| formula | symmetry | case | method | result | expt. |
|---|---|---|---|---|---|
| Li₂MnAlTe₄ | I4̄ | - | GGA-PBE | theoretical density 4.13 g/cm^3; formation energy with respect to competing phases 92 meV per atom; atomization energy per atom 3.05 eV per atom; D(EF) 0.37 per eV per atom | - |
| MgAuSn | P6₃mc | - | GGA-PBEsol | theoretical density 8.574 g/cm^3; ⟨dNN⟩ 2.750 Å; length of lattice vector a 4.432 Å; unit-cell parameter c 7.742 Å; mean distance d_avg of the 14 nearest atoms from the Mg site 3.344 Å | - |
| Li₄Sc₅Po₆Te₄ | P3̄m1 | - | r²SCAN+rVV10 | ΔHf -1.2 eV per atom | - |
| Zr₅NiSb₃ | P6₃/mcm | - | r²SCAN | theoretical density 7.86 g/cm^3; formation energy with respect to competing phases -38 meV per atom; atomization energy per atom 5.32 eV per atom; D(EF) 0.68 per eV per atom | - |
| LuNi5 | P6/mmm | - | r²SCAN | maximum zone-center phonon frequency without the nonanalytic correction 339 cm^-1; frequency of the lowest-lying optical mode 67 cm^-1; frequency of Lu vibrating in phase with its periodic images 96 cm^-1 | - |
| Cs2SeCl6 | Fm-3m | - | r²SCAN+rVV10 | conduction-band effective mass 0.59 m₀ | - |
| Cs2HgSe | Fm-3m | - | HSE06@PBE | calculated Eg 2.4 eV | - |
| AgAs₂O₆ | C2/c | - | r²SCAN | volume per atom 11 Å³ per atom | - |
| Li₄ZrO₄ | Cmcm | - | r²SCAN | volume per atom 11 Å³ per atom | - |
| CsK₃Br₄ | Pm3̄m | - | GGA-PBEsol | Voigt–Reuss–Hill shear modulus 7.05 GPa; Young's modulus (Voigt–Reuss–Hill average) 18.17 GPa; highest Γ-point phonon frequency of the simulation cell 119.4 cm^-1; formation energy referenced to the Fm3̄m phases of KBr and CsBr 28.80 meV per atom; Hill-averaged Poisson ratio 0.288; polycrystalline longitudinal sound velocity 2.793 km/s | - |
| TlBiS₂ | R3̄m | at a pressure of 4 GPa | HSE | calculated Eg^dir 0.260 eV | TlBiS2 (R-3m) at ambient pressure: band gap 0.4 eV |
| Cs2CrSnCl6 | P4/mmm | - | r²SCAN+rVV10 | ΔHf -1.8 eV per atom | - |
| Th₂OsCl₂ | P3̄m1 | - | r²SCAN+rVV10 | theoretical density 8.65 g/cm^3; atomization energy per atom 6.32 eV per atom; D(EF) 0.23 per eV per atom | - |
| Y2Ni3Zn14 | R-3m | - | r²SCAN | theoretical density 7.55 g/cm^3; formation energy with respect to competing phases -38 meV per atom; atomization energy per atom 2.60 eV per atom; D(EF) 0.37 per eV per atom | - |
| KCdPO₄ | I4̄ | - | a hybrid's calculation of manganese's light (HSE06 ΔSCF on r²SCAN+U's structure, scaled to measurement) | Mn²⁺ photoluminescence (PL) energy 2.13 eV | - |
| half-Heusler HfIrSb | - | - | r²SCAN+rVV10 | volume per atom 21 Å³ per atom | - |
| GeSb₂Se₄ | R3m | sheet, layer number N = 1 | DFT-LDA | cleavage energy 0.4 J m-2 | - |
| AgTl₂ | I4/mcm | - | r²SCAN | ΔHf 0.1 eV per atom | - |
| TiBr2Cl2 | C2 | - | r²SCAN+D3(BJ) | avg. NN distance (Cl) 2.279 Å; avg. NN distance (Br) 2.421 Å | - |
| MnF3 | C2/m | - | r²SCAN+U | theoretical density 3.47 g/cm^3; formation energy with respect to competing phases 7 meV per atom | MnF3 (triclinic, distorted rhombohedral, P-1): density 3.66 g/cm³ (powder, X-ray diffraction) |
| AuTe2Cl | Cmcm | - | r²SCAN+D4 | theoretical density 6.97 g/cm^3 | - |
| antiperovskite Sc3InN | Pm-3m | - | GGA-PBEsol | volume per atom 17 Å³ per atom | volume 17.60 Å³/atom (diffraction) |
| CrB-type NbB | - | - | GGA-PBEsol | electronic DOS in a window of about ±0.2 eV centered on the Fermi energy 0.236 states/eV per atom; average band velocity magnitude at EF 5.930 10⁵ m/s; direction-averaged Drude plasma frequency 4.842 eV; bulk resistivity × MFP, directional mean 14.25 10⁻¹⁶ Ω m² | - |
| (H₃O)Cl₃·H₂O | Pc | - | r²SCAN+D4 | net spin moment 0.0 μ_B/atom | - |
| hawleyite (CdS) | - | -2.4% (001) biaxial strain | revTPSS | conduction-band effective mass 0.13 m₀ | unstrained CdS (P63mc): electron mass 0.2 m_e (300 K) |
| Li₂CoH₄ | I4/mmm | - | GGA-PBEsol | λep⟨(ħω)²⟩ 824 meV²; logarithmic average phonon frequency ω_log 65.6 meV | - |
| ZnTiN₂ | I4̄2d | - | r²SCAN | ΔHf -1.1 eV per atom | - |
| Ni3S2 | R32 | - | DFT-LDA | ΔHf -0.6 eV per atom | formation enthalpy -47.5 kcal/mol (298 K, H2-H2S equilibrium) |
| GaAl₂AsS₃ | Cm | - | HSE | calculated Eg 2.1 eV | - |
| NaIO2F2 | P2/c | - | HSE | calculated Eg 5.6 eV | - |
| Bi₂SnI₂ | R3̄m | - | vdW-DF3-opt2 | volume per atom 39 Å³ per atom | - |
| w-BN | - | at a pressure of 9 GPa | r²SCAN+D3(BJ) | volume per atom 6 Å³ per atom | BN (F-43m) at ambient pressure: volume 5.91 Å³/atom (diffraction) |